DFT results

r2SCAN run on intermetallic Sc5Rh6Al [Immm] finished: cell volume per atom = 15.9 Å³/atom
r2SCAN run on Dy5Ge3C [P63/mcm], dilute oxygen dopant on a carbon site (remark: Another defect let the crystal relax to a form that is 6 meV per atom lower, so the crystal may be unstable, though in a metal so small a gain may come from the sampling of k-points; with a chemical potential of -0.37 eV for the replaced atom) finished: ΔH_sol (elemental solute reference) = -6.67 eV
r2SCAN run on Tb2ScGe2 [P4/mbm] (remark: 4f moments left out) finished: largest local moment = 0.17 μ_B, magnetization = 0.06 T, absolute spin polarisation at the Fermi level = 3 %, energetic preference for ferromagnetism over the lowest-lying alternative ordering = 6 meV per magnetic atom
r2SCAN+U run on manganese zirconium tin oxide (MnZrSnO6) [P42nm], 600 K finished: median mean free path of heat-carrying phonons = 19 nm, median heat-carrier speed = 3.7 km s⁻¹, median τ of heat-carrying phonons = 4.4 ps
PBEsol+DMFT at 600 K with a fixed double counting, paramagnetic run on PdSn [Pnma] finished: paramagnetic DMFT band gap = 0.0 eV, m*/m_DFT from DMFT = 1.01, DMFT Sommerfeld coefficient Cel/T per formula unit = 1.2 mJ/(mol K²), max. local √⟨m_z²⟩ (DMFT) = 0.70 μ_B, max. long-lived local moment mz (DMFT, PM phase) = 0.00 μ_B [observed: band gap 0 eV (B31, a metal, no gap)]
r2SCAN run on La2AgAuSn2 [P3m1] finished: ε″ (interband, 3 eV) = 11, ε″ (interband, 5 eV) = 8.6
r2SCAN run on Na2O [Fm-3m] finished: incompressibility = 53 GPa [observed: bulk modulus 55.6 GPa (synchrotron powder X-ray diffraction in a diamond anvil cell)]
r2SCAN run on Ca3Au9Sb2 [Immm] finished: Ca 3d contribution to N(EF) in states per eV per Ca atom = 0.24, Au 5d contribution to N(EF) in states per eV per Au atom = 0.070, Sb 5s contribution to N(EF) in states per eV per Sb atom = 0.037, Sb 5p contribution to N(EF) in states per eV per Sb atom = 0.56
r2SCAN+U run on indium molybdenum oxide (InMoO4) [P-3m1] finished: hull distance = 157 meV per atom, crystal density = 4.20 g/cm^3
r2SCAN run on Pb2Zn3(PO4)2(TeO3)2 [P21/c] finished: cell volume per atom = 13.8 Å³/atom
r2SCAN run on cobalt platinum selenide (Co2PtSe4) [Fd-3m] finished: quadrupole asymmetry parameter for selenium = 0.00
r2SCAN with HSE06 band edges run on CuPt-ordered Ga2AsP, arsenic on the gallium site, lattice site 3a (0 0 0), growth environment most favourable for its incorporation finished: formation energy (charge +2, Fermi level at VBM) = 0.34 eV, formation energy (charge +1, Fermi level at VBM) = 0.94 eV, formation energy (charge 0, Fermi level at VBM) = 1.91 eV, formation energy (charge -1, Fermi level at VBM) = 3.73 eV, formation energy (charge -2, Fermi level at VBM) = 5.68 eV, formation energy (charge -3, Fermi level at VBM) = 7.98 eV
RPA@r2SCAN run on ZrV2CN2 [Imm2] finished: heat of formation = -1.03 eV/atom
r2SCAN run on ZnGa2TeS3 [P1] (remark: signs depend on the cell's orientation) finished: SHG coefficient d31 = 3.22 pm/V, SHG coefficient d23 = 3.08 pm/V, SHG coefficient d33 = -2.82 pm/V, SHG coefficient d12 = -0.48 pm/V
r2SCAN run on lithium zinc germanide (Li6ZnGe2) [P3m1] finished: net magnetization = 0.00 μB per atom
r2SCAN run on NaPd(SO4)2 [C2/m] finished: mean Bader effective charge QB of Na = 0.92 e, mean Bader effective charge QB of Pd = 1.46 e, mean Bader effective charge QB of S = 4.05 e, mean Bader effective charge QB of O = -1.31 e
r2SCAN run on intermetallic La3Ni2Pt7 [R-3m] finished: shear modulus of elasticity = 61.7 GPa, elastic modulus (E) = 164 GPa, Poisson's ratio = 0.33, crystal density = 14.2 g/cm^3, bulk modulus = 162 GPa, universal elastic anisotropy (AU) = 0.26
PBEsol run on hafnium vanadium carbide (Hf3VC4) [I4/mmm] finished: frequency of the lowest Γ-point optical mode (negative values denote imaginary frequencies) = 77.76 cm-1
r2SCAN+rVV10 run on C12H12Br2CdN4O6 [Fdd2] finished: incompressibility = 15 GPa
HSE06 run on mercury cadmium chloride (HgCd3Cl8) [R-3m], sulfur dopant on a chlorine site, Wyckoff position 18h (0.16, 0.84, 0.58) (remark: further charges may be stable) finished: transition level (1+/3+) above Ev = 0.78 eV, transition level (1+/3+) below Ec = 2.99 eV, transition level (1−/1+) above Ev = 1.52 eV, transition level (1−/1+) below Ec = 2.25 eV
r2SCAN run on intermetallic Zn2Ga3 [P-3m1] finished: 450 nm reflectance = 84 %, 550 nm reflectance = 86 %, 633 nm reflectance = 87 %, 650 nm reflectance = 87 %
r2SCAN run on Sc5CoAu2 [Pbam] finished: optical dielectric constant (real part, 633 nm) = 0.25, ε2 at 633 nm = 18
r2SCAN+U run on KSrFeAmO6 [F-43m] finished: K 3p electron count per atom (filled states) = 5.9, occupied K 3p band centre relative to the VBM = -11.64 eV, Fe 3d electron count per atom (filled states) = 5.6, occupied Fe 3d band centre relative to the VBM = -5.89 eV, Am 6d electron count per atom (filled states) = 1.6, occupied Am 6d band centre relative to the VBM = -3.44 eV
PBEsol run on intermetallic Sc3TaCo4 [P4/mmm] finished: calculated bandgap energy = 0.00 eV